Calculated properties

ordered Ta1.5Nb1.5Ir (#155) by LDA => calculated electronic band gap 0.00 eV
In5N2P2As (#44) by HSE => calculated electronic band gap 0.30 eV
CuScSnS3 (#11) by HSE => calculated electronic band gap 1.79 eV
stannite Cu2CdSnS4 (I-42m) by r²SCAN => calculated electronic band gap 0.29 eV; vs experiment: band gap = 1.37 eV
Li4SbN3 (#73) by HSE => calculated electronic band gap 2.93 eV
MgCdMnCl6 (P42nm) by r2SCAN+U => calculated electronic band gap 3.89 eV
Cu(H2PO2)2 (P21/c) by HSE => calculated electronic band gap 4.21 eV
NiPd3Sb2 (#72) by HSE => calculated electronic band gap 0.00 eV
ZnBe31O32 (#119) by HSE => calculated electronic band gap 8.54 eV
ZnPuO4 (#30) by HSE => calculated electronic band gap 2.29 eV
reidite (ZrSiO4) (#88) by HSE => calculated electronic band gap 6.04 eV; vs experiment: ZrSiO4 (I41/amd): band gap = 7.1 eV (estimate from synchrotron-excited luminescence spectra)
MnPtSeS3 (#6) by LDA (remark: not the ground state) => calculated electronic band gap 0.00 eV
Ba2CuGe2O7 (P-421m) by r²SCAN => calculated electronic band gap 1.43 eV
C30H22Co2N4O10 (#2) by HSE => calculated electronic band gap 3.23 eV
GeF4 (#15) by r2SCANh => calculated electronic band gap 7.74 eV
Ta5Ag3 (#35) by HSE => calculated electronic band gap 0.00 eV
BaAl2O4 (#5), under uniaxial strain of -3.6% in the [001] direction, other dimensions fixed by HSE => calculated electronic band gap 6.11 eV; vs experiment: unstrained BaAl2O4 (P63): band gap = 5.8 eV (approximate)
Cs2NpNb3O12 (#166) by HSE => calculated electronic band gap 2.55 eV
HgZn5S4Te2 (#146) by HSE => calculated electronic band gap 1.53 eV
TlYbSe2 (P63/mmc) by PBE0 (remark: 4f levels left out) => calculated electronic band gap 2.14 eV
PbZn8Ge3O16 (#3) by HSE => calculated electronic band gap 2.95 eV
Cs2SnSe3 (C2/m) by HSE => calculated electronic band gap 2.78 eV
Ag3Te2S (Cmcm) by HSE => calculated electronic band gap 0.00 eV
orthorhombic perovskite BaTiO3 by HSE => calculated electronic band gap 3.88 eV; vs experiment: BaTiO3 (perovskite): band gap = 3.4 eV (thermal gap (electron-hole ionisation enthalpy), extrapolated to 0 K)
NaNCO (#160), (0001) plane strained biaxially by +2.4%, remaining dimensions unchanged by GW (G0W0 from PBE) => calculated electronic band gap 7.60 eV
Mg1.5Ni0.5GeO4 (#227), disordered solid solution by HSE => calculated electronic band gap 4.49 eV
Zn3(HPO4)(SeO3)2·H2O (#2) by HSE => calculated electronic band gap 6.16 eV
As2S3 (#2), [010] axis strained uniaxially by +1% by r2SCAN+D3(BJ) => calculated electronic band gap 2.12 eV; vs experiment: unstrained As2S3 (phase not stated): band gap = 2.44 eV
Ga4SnO8 (C2/m) by HSE => calculated electronic band gap 4.04 eV
antifluorite K2Se by GW (G0W0 from r2SCAN) => calculated electronic band gap 4.09 eV
Ag2Zn3Al3 (R32) by HSE => calculated electronic band gap 0.00 eV
Ba3HfRu2O9 (#194) by HSE => calculated electronic band gap 1.12 eV